optB88-vdW run on Sr2ZnSn2OS6 [P-42_1m, tetragonal] finished: computed smallest direct band-gap energy E_g,dir = 1.82 eV; vs observed: band gap = 3.52 eV
PBEsol+DMFT run on V3Se2Te4 [P-6m2] finished: largest long-lived d-shell local moment in the paramagnetic state = 0.791 Bohr magnetons, highest instantaneous on-site magnetic moment of the d electrons = 1.991 Bohr magnetons, ratio of the quasiparticle effective mass to the band mass = 1.785